Task: estimate the r2SCAN meta-GGA result for ordered Mg0.5Hg0.5Te (I-42d).
Answer: calculated band gap 1.24 eV

Task: estimate the WC result for InAl3PSb3 (Pmm2).
Answer: calculated band gap 0.46 eV

Q: What does HSE06 hybrid DFT give for Au6GeBi2 (P-3m1)?
A: The calculated band gap is 0.00 eV.

Task: estimate the r2SCAN meta-GGA result for RbTl2ScF6 (P21/c).
Answer: calculated band gap 5.03 eV

Q: What does HSE03 give for Mg3La3Pt2Pd (P-62m)?
A: The calculated band gap is 0.00 eV.

Q: What does r2SCAN meta-GGA give for AcGaOS2 (Pbcm)?
A: The calculated band gap is 3.00 eV.

Task: estimate the HSE06+D3 result for BaMn2As2 (I4/mmm).
Answer: calculated band gap 0.90 eV
Experimentally, BaMn2As2 (I4/mmm) has a band gap of 0.86 eV (single crystal, infrared transmission).

Task: estimate the HSE06 hybrid DFT result for paranatrolite (Na2Al2Si3O10·3H2O).
Answer: calculated band gap 6.43 eV